crystal	space group	functional	result	expt.
Rb3BS3	P21/c	r²SCAN	atomic volume 30.2 Å^3/atom	volume = 29.69 Å³/atom (diffraction)
C10H20O4	P-1	r²SCAN+rVV10	closest H–O contact distance 0.99 Å; closest C–H contact distance 1.09 Å; closest C–O contact distance 1.41 Å; dNN(C–C) 1.53 Å	-